Computed values

ZnCr2O4 (Fd-3m) by r2SCAN+U, fully quasi-harmonic -> average linear thermal expansion coefficient at room temperature from r2SCAN+U in the full quasi-harmonic approximation 5.1 10⁻⁶/K [experiment: linear thermal expansion coefficient 7.67 10⁻⁶/K (normal spinel, 298 to 1240 K, high-temperature powder X-ray diffraction)]